Simulation summary

K2W3Mo3Te6 (P21/m, monoclinic)
functional: r²SCAN+rVV10
bulk modulus K: 37 GPa

K2Te (Fm-3m, cubic), +2% uniaxial strain along [001]
functional: WC
remark: doubtful
hole effective mass (harmonic mean over directions): 6.957 m_0

RbCuO (I4/mmm)
functional: r²SCAN+rVV10
atomic volume: 21.2 Å³/atom
experiment: volume 22.04 Å³/atom (diffraction)

RbNa2AgO2 (Pnnm, orthorhombic), temperature: 300
functional: Boltzmann equation in PET-MAD, on a structure that the potential relaxed and DFT didn't
coherence fraction κC/κL at room temperature (MLIP, BTE): 12 %
four-phonon scattering fraction for heat-carrying phonons at room temperature (BTE, MLIP): 16 %
phonon mean free path at 50% cumulative lattice thermal conductivity at room temperature (BTE, machine-learning potential): 6.8 nm